Q: What field gradient asymmetry has been measured for Al2Cu (I4/mcm, at room temperature, by nuclear magnetic resonance, on a polycrystal, for Al)?
A: 0.413.